DFT results

Task: estimate the DFT-PBEsol result for B4Mn2Nb in #71.
Answer: D(E) averaged from about 0.2 eV below to about 0.2 eV above E_F 0.364 states/eV per atom, electron spin polarization in an energy window around E_F -19.92 % and largest on-site spin moment 1.808 μ_B

Task: estimate the r²SCAN+rVV10 result for Bi3CaRh in #38.
Answer: CIE 1976 lightness 80, CIELAB a* 3, b* value 6 and CIELAB chroma C* 7

Q: What does DFT (r2SCAN) give for CuPd6Zr in #123?
A: The absolute value of eQV_zz/h at the copper nucleus is 2.70 MHz and the frequency of the uppermost Cu NQR line is 1.35 MHz.

Task: estimate the DFT (r2SCAN) result for InLa5Rh2 in #140.
Answer: enthalpy of formation -0.62 eV per atom

Task: estimate the DFT (r2SCAN) result for CrRhAs in P-62m.
Answer: bare Drude plasma energy 1.78 eV, lowest plasmon energy ħω_pl 21.61 eV, fraction of incident sunlight absorbed by an opaque specimen 48 %, visible light transmittance of a 10 nm film 24 % and mean imaginary dielectric constant ε₂ due to interband transitions at wavelengths of 800 to 2500 nm 31

Q: What does DFT (r2SCAN) give for Co3Ir2Pt2 in #12?
A: The second-order elastic constant C44 is 161 GPa, the second-order elastic constant C55 is 97.5 GPa, the second-order elastic constant C66 is 151 GPa, the second-order elastic constant C15 is -46.6 GPa, the second-order elastic constant C25 is -6.6 GPa and the second-order elastic constant C35 is 18.4 GPa.

Task: estimate the DFT (r2SCAN) result for MnFeZn2 in I4/mmm.
Answer: Mn magnetic moment 3.51 μ_B, Fe magnetic moment 2.65 μ_B and Zn magnetic moment -0.10 μ_B

Q: What does hybrid DFT (HSE06) give for Mg(Al) in Al4Ba3O9 in #2 (crystallographic site 2i, (x, y, z) = (0.41, 0.18, 0.81)) (remark: further charges may be stable)?
A: The E(0/+1) - E_VBM is 0.56 eV, the E_CBM - E(0/+1) is 4.86 eV, the E(−1/0) - E_VBM is 0.75 eV and the E_CBM - E(−1/0) is 4.67 eV.

Task: estimate the DFT (r2SCAN) result for Mo2V4W5 in #12.
Answer: modulus of rigidity 100 GPa and tensile modulus 266 GPa

Task: estimate the DFT (r2SCAN) result for a (001)-oriented surface of CoIn3 in #136 (In termination above CoIn).
Answer: surface energy σ 0.99 J/m2

Q: What does DFT (r2SCAN) give for brannerite CdO6V2 (T/K = 300)?
A: The κ_L ∥ a (within one 100 nm grain) is 2.3 W/m-K, the κ_L along b in a single 100 nm grain is 6.1 W/m-K and the lattice thermal conductivity along the c axis within a single 100 nm grain is 2.7 W/m-K.

Experimentally, Ba2GeO4 (Pnma) has a refractive index of 1.83 (orthorhombic, at 589 nm, least principal value).
Task: estimate the r²SCAN shifted to the HSE06 gap result for Ba2GeO4 in #62.
Answer: refractive index n (λ → ∞) 1.73, electronic part of the relative permittivity (ε_el) 3.00, index of refraction at 589 nm 1.76, long-wavelength birefringence 0.007, Δn at 589 nm 0.006 and Abbe value 43

Q: What does HSEsol give for Al2Ti2W in #12?
A: The D(E) averaged from about 0.2 eV below to about 0.2 eV above E_F is 0.471 states/eV per atom.

In the lab, BaEu2O5Zn (Pnma) shows a = 12.536, b = 5.791, c = 7.179 Å (diffraction, on the paper's own axes).
Task: estimate the r²SCAN0 result for BaEu2O5Zn in #62.
Answer: unit-cell edge length a 12.468 angstrom, unit-cell parameter b 5.757 angstrom and cell length c 7.157 angstrom

Task: estimate the r²SCAN+rVV10 result for the (10-13) surface of W2SeS3 in P3m1 (remark: may be polar).
Answer: surface energy σ 1.36 J/m2

Q: What does r²SCAN+rVV10 give for I-42d AgAlSe2(101) on I4/mmm Ba2ZnN2(110)?
A: The ideal work of separation is 1.59 J/m2, the closest atomic contact across the interface is 1.83 angstrom and the interfacial dipole is 2.80 eV.

Task: estimate the PBEsol+DMFT result for a (11-20)-oriented surface of CCrNW in #156 (d_slab = 5.6 Å).
Answer: maximum long-time d-shell magnetic moment in the paramagnetic phase 0.698 μ_B, largest instantaneous d-shell moment m_inst 2.082 μ_B and m*/m_band 1.395

Q: What does r²SCAN+U give for F6LiNiTl in #102?
A: The calculated band-gap energy is 2.91 eV.

Q: What does DFT (r2SCAN) give for Cu2InRuSc4 in #166?
A: The mean Bader atomic volume of scandium is 11.5 Å3, the mean Bader atomic volume of ruthenium is 28.2 Å3, the mean Bader atomic volume of copper is 21.1 Å3 and the mean Bader atomic volume of indium is 28.8 Å3.

Task: estimate the r²SCAN+U result for SrCoO(AsO4) in C2/c.
Answer: V/N 12.7 Å3/atom

Q: What does r²SCAN shifted to the HSE06 gap give for Al2Ca3O18Se6 in #167?
A: The index of refraction at 589 nm for light polarized perpendicular to the c-axis is 1.91 and the n_c(589 nm) is 1.77.

Task: estimate the DFT-PBEsol result for a (10-11)-oriented surface of Hf2NZn in #194.
Answer: WF 3.78 eV

Q: What does DFT-PBEsol give for half-Heusler TiIrAs in F-43m?
A: The enthalpy of formation is -0.82 eV per atom.

Task: estimate the hybrid DFT (HSE06) result for CoGeV in #216 (remark: without LO-TO splitting).
Answer: maximum zone-center phonon frequency (no LO-TO splitting) 309 cm^-1

Task: estimate the DFT-PBEsol result for neutral v(Zr) (17-fold site) in SSn3Zr5 in #193 (36-atom simulation cell, with respect to the elemental phases).
Answer: defect formation enthalpy ΔH_f 2.55 eV

Task: estimate the r²SCAN+rVV10 result for As3Ba8Cl4P in #166.
Answer: NN Ba–P separation 3.19 angstrom, NN Ba–As separation 3.22 angstrom and NN Ba–Cl separation 3.37 angstrom

Task: estimate the DFT (LDA) result for AuPt3Sn4Sr2 in #115 (remark: doubtful: it includes the strain energy of another functional's geometry).
Answer: enthalpy of formation -0.72 eV per atom

Q: What does r²SCAN+rVV10 give for Ba7BiS5 in Cmcm?
A: The V/N is 35.8 Å3/atom.

Task: estimate the hybrid DFT (HSE06) result for Cs4O4Th in #12.
Answer: calculated direct band gap 3.43 eV, calculated band gap with SOC 3.01 eV and calculated smallest same-k valence-to-conduction gap with SOC 3.26 eV

Task: estimate the DFT (r2SCAN) result for Rh2Pt3 in I4/mmm.
Answer: second-order elastic constant C11 413 GPa, second-order elastic constant C12 175 GPa, second-order elastic constant C13 207 GPa, second-order elastic constant C33 353 GPa, second-order elastic constant C44 121 GPa and second-order elastic constant C66 88.5 GPa

Task: estimate the MACE-MPA-0 (machine-learned potential) result for LaPdGe2Si in I4mm.
Answer: wavenumber of the lowest-lying optical phonon at the Brillouin zone centre (negative if imaginary) 86.67 cm^-1

Q: What does DFT (r2SCAN) give for AlCTaTi in #187?
A: The bare Drude plasma energy is 3.43 eV, the minimum unscreened ħω_p over polarizations is 2.62 eV, the lowest plasmon energy ħω_pl is 19.24 eV, the fraction of incident sunlight absorbed by an opaque specimen is 49 %, the visible light transmittance of a 10 nm film is 31 % and the width of the hyperbolic region is 0.00 eV.